Simulation summary

crystal; space group; system; experiment; method; result
GaInZnO4; R3m; temperature: 300; -; Boltzmann equation in PET-MAD, on a structure that the potential relaxed and DFT didn't; "mean lattice thermal conductivity at 300 K by the Boltzmann equation in a learned potential 21.64 W/(m K); lattice thermal conductivity in its best direction at 300 K by the Boltzmann equation in a learned potential 23.60 W/(m K); lattice thermal conductivity in its worst direction at 300 K by the Boltzmann equation in a learned potential 17.73 W/(m K); ratio of the best direction's lattice thermal conductivity to the worst's at 300 K by the Boltzmann equation in a learned potential 1.33; mean lattice thermal conductivity with one isotope of each element at 300 K by the Boltzmann equation in a learned potential 22.13 W/(m K); mean width of the phonons, as a share of their frequency, at 300 K by the Boltzmann equation in a learned potential 1.4 %"
NiV6Sb; Pm-3; -; -; r2SCAN; volume 13.8 Å³/atom
Na2O2; P-62m; -; density = 2.6 g/cm³ (hexagonal); r2SCANh; "calculated least direct gap 4.05 eV; density 2.69 g/cm³"
Cu2AuAsSe2S2; Cmm2; -; -; PBE; mean distance from Se to its 4 nearest neighbours 2.496 Å
wurtzite ZnS; P63mc; -1% biaxial strain in the (11-20) plane; unstrained ZnS (P63mc): volume = 19.81 Å³/atom (diffraction); Stillinger-Weber (force field); volume 19.6 Å³/atom
1T-HfS2; P-3m1; two-dimensional (2D) nanosheet, 2L; -; PBE+D3(BJ); cleavage energy 0.41 J/m2
MnCl3; C2/c; -; -; r2SCAN+U; "density 3.00 g/cm³; energy above competing phases 79 meV/atom; states at Fermi level 0.07 per eV per atom"
U2PbO4Cl4; C2/m; -; -; r2SCAN+rVV10; bulk modulus 40 GPa
WC-type MoP; -; -; Debye temperature = 573 K (hexagonal WC-type, single crystal, calorimetric, specific heat); PBEsol; elastic Debye temperature 603.9 K
double perovskite LuBa2SbO6; -; -; -; r2SCANh; net moment 0.00 μB/atom
CoFe2V3O8; R-3m; -; -; r2SCAN; volume 10.4 Å³/atom
Hf2O9P2; I4/m; -; -; r2SCAN; net moment 0.00 μB/atom